Simulation summary

Crystal	Symmetry	Method	V(300 K) from r2SCAN with phonon contributions [A^3/atom]	lab value
V8O	P42/mnm	r2SCAN, at 300 K with vibrations	12.49	-
K₂EuWO₄(PO₄)	No. 73	r2SCAN, at 300 K with vibrations	16.63	volume 16.31 Å³/atom (293 K, diffraction)